{"compound": "BaMg2Zn2Ge2", "space_group": "No. 166", "method": "r2SCAN meta-GGA", "hull distance [meV per atom]": 102, "cohesive energy [eV/atom]": 2.64, "density of states at the Fermi level [per eV per atom]": 0.23, "unrenormalised electronic heat capacity coefficient [mJ/(mol K²)]": 3.85, "crystal density [g/cm3]": 5.03}
{"compound": "YAuGa4", "space_group": "Cmcm", "method": "r2SCAN meta-GGA", "hull distance [meV per atom]": 78, "cohesive energy [eV/atom]": 3.58, "density of states at the Fermi level [per eV per atom]": 0.31, "unrenormalised electronic heat capacity coefficient [mJ/(mol K²)]": 4.44, "crystal density [g/cm3]": 8.28, "ΔHf (incl. SOC) [eV/atom]": -0.448}
{"compound": "BaMo3Te3", "space_group": "No. 176", "method": "r2SCAN+rVV10", "hull distance [meV per atom]": 52, "cohesive energy [eV/atom]": 4.69, "density of states at the Fermi level [per eV per atom]": 0.42, "unrenormalised electronic heat capacity coefficient [mJ/(mol K²)]": 6.86, "crystal density [g/cm3]": 7.39, "ΔHf (incl. SOC) [eV/atom]": -0.719}
{"compound": "ordered Hf0.5Ti0.5O2", "space_group": "No. 13", "method": "r2SCAN meta-GGA", "heat capacity at constant volume (50 K) [J/(mol K)]": 6.6, "heat capacity at constant volume (100 K) [J/(mol K)]": 19.8, "heat capacity at constant volume (200 K) [J/(mol K)]": 42.0, "heat capacity at constant volume (298 K) [J/(mol K)]": 54.9, "heat capacity at constant volume (600 K) [J/(mol K)]": 68.7, "heat capacity at constant volume (1000 K) [J/(mol K)]": 72.3}
{"compound": "Ag3Sn", "space_group": "No. 221", "measured": "Ag3Sn (Pmmn): linear thermal expansion coefficient = 21 10⁻⁶/K (298 to 333 K), standard entropy = 187.5 J/(mol K) (298.15 K, solid-state EMF at 327-427 K)", "method": "r2SCAN meta-GGA", "orientation-averaged linear thermal expansion coefficient αL(300 K) [ppm/°C]": 23.52, "Grüneisen parameter at 300 K": 2.901, "heat capacity Cp at 300 K [J/(mol K)]": 105.00, "standard entropy at 298.15 K [J/(mol K)]": 190.68}
{"compound": "Ti4MnGaAl2", "space_group": "No. 47", "system": "double counting: fixed, bands: r2scan, kelvin: 600", "method": "r2SCAN+DMFT at 600 K with a fixed double counting", "percentage of magnetic-ion-derived states at the poorer edge of the DMFT gap Eg, reported as 0 if Eg is zero or set by a wide band [%]": 0.00, "electronic heat capacity coefficient by DMFT [mJ/(mol K²)]": 38.4}
{"compound": "MgZrNi2", "space_group": "No. 225", "method": "PBEsol+DMFT", "electronic heat capacity coefficient [mJ/(mol K²)]": 7.884}
{"compound": "KPtIO6", "space_group": "No. 149", "method": "r2SCAN meta-GGA", "phonon entropy Sph(50 K) [J/(mol K)]": 17.1, "phonon entropy Sph(100 K) [J/(mol K)]": 49.5, "phonon entropy Sph(200 K) [J/(mol K)]": 117.0, "phonon entropy Sph(298 K) [J/(mol K)]": 175.5, "phonon entropy Sph(600 K) [J/(mol K)]": 307.8, "phonon entropy Sph(1000 K) [J/(mol K)]": 415.8}